Experimental results

formula, source, unit-cell volume [Å³]
"Na3AsSe3 (P213, 28 atoms per cell, single crystal, single-crystal X-ray diffraction)", lab-measured, 710.9